AlB2-type MgB2: theory against experiment

Entropy at 300 K: calculated: PBEsol 34.23 J/(K mol MgB2); r2SCAN 33.15 J/(K mol MgB2); PET-OMAD-S (machine-learned potential) 33.48 J/(K mol MgB2); LDA 32.85 J/(K mol MgB2) | expt.: 8.6 cal/(mol K) (standard entropy, 298 K)
Formation energy: calculated: PET-OMat (a learned potential that was trained on PBE), at its own relaxed structure and not DFT's -0.123 eV/atom; LDA -0.158 eV/atom; HSE06 -0.125 eV/atom; AM05 -0.111 eV/atom; r2SCAN-L -0.188 eV/atom; PBEsol -0.134 eV/atom; r2SCAN -0.182 eV/atom; B3LYP -0.178 eV/atom; rev-vdW-DF2 -0.155 eV/atom; PBE0 -0.115 eV/atom; r2SCANh -0.166 eV/atom; PBE+D3 -0.184 eV/atom; HSEsol -0.127 eV/atom; PBE -0.131 eV/atom | expt.: -13.3 kcal/mol, or -0.192 eV/atom (formation enthalpy, 298 K); -55.66 kJ/mol, or -0.1923 eV/atom (formation enthalpy, calorimetry); -51.5 kJ/mol, or -0.178 eV/atom (formation enthalpy, calorimetry)
Young's modulus: calculated: revTPSS 294 GPa; HSEsol 304 GPa; PBE0 299 GPa; PBE 280 GPa; AM05 292 GPa; r2SCAN 300 GPa; BLYP 260 GPa; r2SCANh 301 GPa; LDA 307.5 GPa; rev-vdW-DF2 284 GPa; PBEsol 291.9 GPa; r2SCAN+D4 308 GPa; r2SCAN+rVV10 302 GPa; HSE06 298 GPa | expt.: 273.5 GPa (ceramic, resonant ultrasound spectroscopy)